Formula & Space group & System & Theory & Result & experimental value \\
\hline
B2 CdSc & Pm$\bar{3}$m & - & DFT-r2SCAN & D(E) averaged from about 0.2 eV below to about 0.2 eV above E$_{F}$ 0.842 states/eV per atom; mean Fermi velocity ⟨v$_{F}$⟩ 4.106 10⁵ m/s; orientationally averaged unscreened plasma frequency 4.399 eV; (ρλ)_avg over directions 11.78 10⁻¹⁶ Ω m² & - \\
TaHfCN & P3m1 & - & revPBE & D(E) averaged from about 0.2 eV below to about 0.2 eV above E$_{F}$ 0.205 states/eV per atom; mean Fermi velocity ⟨v$_{F}$⟩ 4.758 10⁵ m/s & - \\
Cu$_{2}$MgGe & Fm$\bar{3}$m & - & DFT-r2SCAN & D(E) averaged from about 0.2 eV below to about 0.2 eV above E$_{F}$ 0.216 states/eV per atom; mean Fermi velocity ⟨v$_{F}$⟩ 7.443 10⁵ m/s & - \\
NbMo3N4 & P-6m2 & +1% biaxial strain in the (10-10) plane & DFT-PBE & D(E) averaged from about 0.2 eV below to about 0.2 eV above E$_{F}$ 0.354 states/eV per atom & - \\
NiAs-type palladium antimonide & - & (0001) plane strained biaxially by +3%, remaining dimensions unchanged & PBE+rVV10L & D(E) averaged from about 0.2 eV below to about 0.2 eV above E$_{F}$ 0.515 states/eV per atom; mean Fermi velocity ⟨v$_{F}$⟩ 7.536 10⁵ m/s; ΔE vs. the undeformed cell 26.83 meV/atom; mean in-plane stress (negative in compression) 6.273 GPa & - \\
MgAgSb & F-43m & - & DFT-PBEsol & D(E) averaged from about 0.2 eV below to about 0.2 eV above E$_{F}$ 0.162 states/eV per atom; mean Fermi velocity ⟨v$_{F}$⟩ 7.129 10⁵ m/s & - \\
TiTaO$_{4}$(010) surface & Cmmm & 3.4 Å slab & DFT (LDA) & D(E) averaged from about 0.2 eV below to about 0.2 eV above E$_{F}$ 0.392 states/eV per atom; spin polarization P close to the Fermi level 99.53 %; largest atomic spin magnetic moment 0.999 μ_B & - \\
L12 ScAl3 & Pm-3m & -1.5% biaxial strain in the (110) plane & DFT (LDA) & D(E) averaged from about 0.2 eV below to about 0.2 eV above E$_{F}$ 0.307 states/eV per atom; mean Fermi velocity ⟨v$_{F}$⟩ 7.437 10⁵ m/s; ΔE vs. the undeformed cell 5.225 meV/atom; mean in-plane stress (negative in compression) -3.525 GPa & - \\
Cu$_{2}$La & P6/mmm & - & DFT (LDA) & D(E) averaged from about 0.2 eV below to about 0.2 eV above E$_{F}$ 0.589 states/eV per atom; mean Fermi velocity ⟨v$_{F}$⟩ 5.552 10⁵ m/s & - \\
B2 FeCo & Pm$\bar{3}$m & - & DFT-PBEsol & D(E) averaged from about 0.2 eV below to about 0.2 eV above E$_{F}$ 0.708 states/eV per atom; mean Fermi velocity ⟨v$_{F}$⟩ 3.465 10⁵ m/s; spin polarization P close to the Fermi level -58.06 %; largest atomic spin magnetic moment 2.796 μ_B & ordered moment = 2.9 μB (for Fe) \\
C54 titanium disilicide & - & external pressure of 12 GPa & DFT-PBEsol & D(E) averaged from about 0.2 eV below to about 0.2 eV above E$_{F}$ 0.347 states/eV per atom; G$_{H}$ 140.1 GPa; Hill Young's modulus E$_{H}$ 341.4 GPa; Poisson's ratio (Hill) 0.219; longitudinal sound velocity v$_{l}$ (polycrystalline) 9.330 km/s; transverse acoustic velocity v$_{T}$ in polycrystalline form 5.596 km/s & TiSi2 (Fddd): transverse speed of sound = 5.34 km/s (at room temperature, from the elastic constants, on a single crystal); TiSi2 (Fddd) at ambient pressure: shear modulus = 115 GPa, Poisson's ratio = 0.188 (single crystal, Hill average of Nakamura's measured elastic constants), longitudinal speed of sound = 8.629 km/s (single crystal, Hill average of Nakamura's measured single-crystal elastic constants); TiSi2 (orthorhombic, Fddd) at ambient pressure: Young's modulus = 270 GPa \\
MoPt2-type Pt$_{2}$V & - & - & WC & D(E) averaged from about 0.2 eV below to about 0.2 eV above E$_{F}$ 0.677 states/eV per atom; mean Fermi velocity ⟨v$_{F}$⟩ 4.697 10⁵ m/s & - \\